First-principles data

formula	space group	system	method	remark	result	expt.
Y7In2Se3 (yttrium indium selenide)	#12	-1.5% biaxial strain in the (001) plane	r²SCAN	-	unit-cell edge length a 6.565 Å; b lattice parameter 11.36 Å; unit cell dimension c 8.901 Å; ρ_calc 5.618 g cm⁻³; average nearest-neighbor distance 2.925 Å; shortest Se–neighbor distance in the first coordination shell 2.804 Å	-
V5Ge3 (vanadium germanide)	#193	+1% uniaxial strain along [1-100]	r²SCAN	doubtful	unit-cell edge length a 7.310 Å; unit cell dimension c 4.942 Å; ρ_calc 6.912 g cm⁻³; average nearest-neighbor distance 2.480 Å; shortest Ge–neighbor distance in the first coordination shell 2.479 Å; distance from Ge to its farthest first-shell neighbor 2.962 Å	unstrained V5Ge3 (D8_8 type, P63/mcm): a = 7.273, c = 4.958 Å (hot-pressed specimen with 40 at-% Ge, X-ray diffraction)
Ga2In4P3As3	#156	-	r²SCAN	-	unit-cell edge length a 4.142 Å; unit cell dimension c 20.35 Å; ρ_calc 5.032 g cm⁻³; average nearest-neighbor distance 2.488 Å	-
Sc2Ga3AlN6 (scandium gallium aluminum nitride)	#12	point defect P_N (next to 2 Al, 1 Ga and 3 Sc), 1 in 18	r²SCAN	-	unit-cell edge length a 10.17 Å; b lattice parameter 3.102 Å; unit cell dimension c 8.677 Å; doped-site bond distance d_avg, averaged over the 6 nearest neighbours 2.360 Å; relative variation of the volume per atom 4.656 %	-
monoclinic NbLaO4	-	+0.8% uniaxial strain along [001]	r²SCAN	-	unit-cell edge length a 7.451 Å; b lattice parameter 11.57 Å; unit cell dimension c 5.281 Å; ρ_calc 5.828 g cm⁻³; average nearest-neighbor distance 1.972 Å; shortest Nb–neighbor distance in the first coordination shell 1.853 Å	NbLaO4 (C2/c): a = 7.358, b = 11.538, c = 5.213 Å (single crystal, single-crystal X-ray diffraction, on the paper's own axes); unstrained NbLaO4 (monoclinic, C2/c): density = 5.906 g/cm³ (powder, X-ray density, XRD unit cell)
alpha′-InAg3	-	point defect Mg_In, 1 in 8	r²SCAN	-	unit-cell edge length a 4.178 Å; doped-site bond distance d_avg, averaged over the 12 nearest neighbours 2.933 Å; relative variation of the volume per atom -0.532 %	-
LiRhSe2 (lithium rhodium selenide)	#164	-	r²SCAN	-	unit-cell edge length a 3.754 Å; unit cell dimension c 5.891 Å; ρ_calc 6.184 g cm⁻³; average nearest-neighbor distance 2.571 Å	-
ScTaCr4	F-43m	-	r²SCAN	-	unit-cell edge length a 6.959 Å	-